{"formula": "Lu2Si2O7", "sg": "C2/m", "xc": "an estimate of Ce³⁺'s light (PBEsol ΔSCF and a learned potential's force constants, scaled to measurement)", "estimated E_em (Ce³⁺, 5d→4f) [eV]": 3.42}
{"formula": "Cs3YI6", "sg": "P21/c", "xc": "an estimate of Ce³⁺'s light (PBEsol ΔSCF and a learned potential's force constants, scaled to measurement)", "estimated E_em (Ce³⁺, 5d→4f) [eV]": 3.31}
{"formula": "Rb₂LiGdH₆", "sg": "Fm3̄m", "xc": "an estimate of Ce³⁺'s light (r2SCAN+U ΔSCF and a learned potential's force constants, scaled to measurement)", "estimated E_em (Ce³⁺, 5d→4f) [eV]": 1.95}
{"formula": "GdLu₂Al₅O₁₂", "sg": "I4₁22", "xc": "an estimate of Ce³⁺'s light (PBEsol ΔSCF and a learned potential's force constants, scaled to measurement)", "estimated E_em (Ce³⁺, 5d→4f) [eV]": 2.39}
{"formula": "Rb2NaGdH6", "sg": "Fm-3m", "xc": "an estimate of Ce³⁺'s light (r2SCAN+U ΔSCF and a learned potential's force constants, scaled to measurement)", "estimated E_em (Ce³⁺, 5d→4f) [eV]": 1.90}
{"formula": "BaSrLuSi₂O₂S₄F₃", "sg": "P4̄m2", "xc": "an estimate of Ce³⁺'s light (PBEsol ΔSCF and a learned potential's force constants, scaled to measurement)", "estimated E_em (Ce³⁺, 5d→4f) [eV]": 2.50}